Cl (Cmce) (at 8 GPa) was studied in rVV10, where its cell volume per atom equals 20 A^3/atom. In the lab, Cl (Cmce) at ambient pressure shows a volume of 27.53 Å³/atom (22 K, diffraction).
zinc indate (Pnma, orthorhombic) was studied in DFT-r2SCAN, where its Zn RMS displacement per axis at 0 K equals 0.045 angstrom, its In RMS displacement per axis at 0 K equals 0.034 angstrom and its O RMS displacement per axis at 0 K equals 0.056 angstrom.